DFT results

alpha-cristobalite SiO2 (P41212)
functional: r²SCAN
shear modulus: 43 GPa
Young's modulus: 65 GPa
experiment: shear modulus = 39.1 GPa (low cristobalite), Young's modulus = 65.2 GPa (low cristobalite)

trigonal strontium titanium niobium oxide (Sr3TiNb2O9) (#164)
functional: r²SCAN+U
magnetisation: 0.012 T
spin polarisation at Fermi level: 2 %

tetragonal gadolinium gold silicide (GdAu6Si2) (#123)
functional: SevenNet-l3i5 (machine-learned potential)
elastic constant C11: 100.8 GPa
elastic constant C12: 80.95 GPa
elastic constant C13: 98.47 GPa
elastic constant C33: 132.4 GPa
elastic constant C44: 5.48 GPa

Gd2SiBr2 (P-3m1)
functional: r²SCAN+rVV10
energy above hull: 0.0 meV/atom
cohesive energy: 4.82 eV/atom
density: 5.69 g/cm³

orthorhombic molybdenum nickel silicide (MoNiSi) (#74)
functional: PET-OMat-S (machine-learned potential)
volume: 12.4 Å³/atom

monoclinic manganese vanadium selenide (Mn2VSe4) (#12)
functional: r²SCAN
rms displacement at 298 K (Se, a): 0.100 Å
rms displacement at 298 K (Se, b): 0.097 Å
rms displacement at 298 K (Se, c): 0.092 Å

NbGe2 contact on GaAs(110)
functional: r²SCAN
interface energy: 1.09 J/m²

orthorhombic In2ZnPt2RhY3 (#38)
functional: r²SCAN
field gradient Vzz (In): -2.72 ×10²¹ V/m²
field gradient's asymmetry (In): 0.57
quadrupole coupling size (In): 50.8 MHz
highest NQR line (In): 8.24 MHz

Ni2Cu2Zn (C2/m)
functional: r²SCAN
quadrupole coupling size (Cu): 5.00 MHz
highest NQR line (Cu): 2.78 MHz
field gradient Vzz (Zn): 1.43 ×10²¹ V/m²
field gradient's asymmetry (Zn): 0.78
quadrupole coupling size (Zn): 4.22 MHz
highest NQR line (Zn): 1.16 MHz

cubic vanadium iron nickel silicide (VFeNiSi) (#216)
functional: r²SCAN
states at the Fermi level: 0.62 per eV per atom

monoclinic intermetallic Ca2RhIn (#8)
functional: r²SCAN+rVV10
permittivity at 633 nm (ε1): -1.2
permittivity at 633 nm (ε2): 15

VSi2 (I4/mmm)
functional: r²SCAN
electrons per atom (filled shells, V 3d): 4.2
band centre from the Fermi level (filled shells, V 3d): -1.66 eV
electrons per atom (filled shells, Si 3p): 2.8
band centre from the Fermi level (filled shells, Si 3p): -4.24 eV

Rb3Sc(OH)6 (R-3c)
functional: r²SCAN
calculated least direct gap: 4.40 eV

orthorhombic scandium copper tin sulfide (ScCuSnS3) (#36), (110)-oriented surface, 7.2 Å thick film
functional: TM
remark: doubtful: it includes the strain energy of another functional's geometry
surface energy: 0.58 J/m2

Si0.7Na0.3O1.55 glass
functional: r²SCAN+rVV10
remark: a learned potential made the glass
Cahill-Pohl minimum thermal conductivity at 300 K: 0.95 W/(m K)
Cahill-Pohl minimum thermal conductivity at high temperature: 1.1 W/(m K)
longitudinal speed of sound: 5.13 km/s
transverse speed of sound: 3.07 km/s

MnFeAl2 (I4/mmm)
functional: r²SCAN
remark: metallic, and in good metals electrons carry most of the heat
bulk over shear modulus: 1.69
longitudinal sound speed: 6.46 km/s
transverse sound speed: 3.71 km/s
mean sound speed: 4.13 km/s
Debye temperature: 517 K
minimum lattice thermal conductivity: 1.4 W/(m K)

triclinic zirconium titanium nitride (Zr3Ti3N) (#1), external pressure of 3 GPa
functional: r²SCAN
calculated band gap: 0.00 eV

NaTlPb2I6 (R3)
functional: r²SCAN+rVV10
energy of formation: -0.83 eV/atom

monoclinic bismuth gallium selenide (BiGaSe3) (#11)
functional: r²SCAN+rVV10
remark: elastically unstable
elastic constant (C11): 45.9 GPa
elastic constant (C12): 10.1 GPa
elastic constant (C13): 9.2 GPa
elastic constant (C22): 65.1 GPa
elastic constant (C23): 14.0 GPa
elastic constant (C33): 43.7 GPa

monoclinic Ca2AsCl (#15)
functional: r²SCAN+rVV10
calculated band gap: 1.58 eV

Nb2V3Pt (P63/mmc)
functional: r²SCAN
absorption of a small sphere in water (400 to 700 nm): 11 μm²/μm³
absorption of a small sphere in water (700 to 1350 nm): 3.5 μm²/μm³

La2O3 (P-3m1), Br migration by the interstitial mechanism, hexagonal, charge +1
functional: HSE
migration barrier (within the (0 0 1) plane): 2.64 eV

CaLaAgTe2Se (Cmcm)
functional: r²SCAN + spin-orbit coupling
valence spin splitting: 0.00 meV
valence spin splitting coefficient α: 0.00 eV Å
conduction spin splitting: 0.00 meV
conduction spin splitting coefficient α: 0.00 eV Å

cubic intermetallic ScPtSn (#216)
functional: GGA-PBEsol
remark: without LO-TO splitting
top optical phonon: 219 cm-1

cubic intermetallic TaNi (#221)
functional: optB88-vdW
remark: doubtful
mean Fermi velocity: 3.363 10⁵ m/s

Ti4PdZn5 (P4/mmm)
functional: r²SCAN
net moment: 0.00 μB/atom

MgZn4O5 (Immm), (010) surface, 8.5 Å film
functional: HSE
surface electron affinity: 3.00 eV
experiment: Zn0.8Mg0.2O (P63mc): surface electron affinity = 3.7 eV (film, UPS and UV-vis Tauc gap)

rhombohedral intermetallic Sc3Rh4Ga(0001) (#166)
functional: r²SCAN
work function: 4.42 eV

trigonal In4Sb2S9 (#165)
functional: r²SCAN
mean electron mass: 0.71 m_e

Ge4SSeTe2 (Pm)
functional: r²SCAN+rVV10
lowest optical phonon at the zone centre (negative if imaginary): 29.17 cm⁻¹

amorphous Hf89La11 oxynitride with 5% N
functional: r²SCAN+rVV10
remark: a learned potential made the glass
density: 9.170 g/cm³
Young's modulus: 144.602 GPa
mean coordination of the cations: 6.440
mean bond length: 2.160 Å
formation energy: -3.631 eV/atom

CaSiO3-walstromite, V_Si center, Wyckoff position 2i (0.27, 0.77, 0.98), at the chemical potential limit that most favours the defect
functional: r²SCAN with HSE06 band edges
remark: further charges may be stable
formation energy with Fermi level at valence band top (charge +2): 1.76 eV
formation energy with Fermi level at valence band top (charge +1): 2.81 eV
formation energy with Fermi level at valence band top (charge 0): 4.22 eV
formation energy with Fermi level at valence band top (charge -1): 6.73 eV
formation energy with Fermi level at valence band top (charge -2): 10.39 eV
formation energy with Fermi level at valence band top (charge -3): 14.52 eV